Laboratory data

- HoInPd2 (Fm-3m, Z = 4, diffraction): cell volume (experimental) 299 Å³
- Ag (Fm-3m, 4 atoms per cell): cell volume (experimental) 68 Å³